formula	symmetry	method	spin magnetization [T]	lab value
ScMg2Co	P4mm, no. 99	r2SCAN + spin-orbit coupling	0.09	-
Co2Ni5Pt2	C2/m, no. 12	r2SCAN + spin-orbit coupling	0.93	-
MnPdAs	Pnma, no. 62	r2SCAN + spin-orbit coupling	0.97	-
Fe3RhPd2	Cmmm, no. 65	r2SCAN + spin-orbit coupling	1.61	-
CrRh9Pt2	P4/mmm, no. 123	r2SCAN + spin-orbit coupling	0.05	-
Ti4Co3Cu	Pmmm	r2SCAN + spin-orbit coupling	0.18	-
GaCr4S8	F-43m, no. 216	r2SCAN + spin-orbit coupling	0.53	-
orthorhombic MnCoGe	-	r2SCAN + spin-orbit coupling	1.20	saturation moment per atom 1.287 μB (orthorhombic TiNiSi-type, literature measurement)
marcasite CoS2	-	r2SCAN + spin-orbit coupling	0.27	CoS2 (Pa-3): saturation moment per atom 0.28 μB (ground state)
Co3P2	P-4m2	r2SCAN + spin-orbit coupling	0.06	-
Ni5RuPt4	P4/mmm	r2SCAN + spin-orbit coupling	0.34	-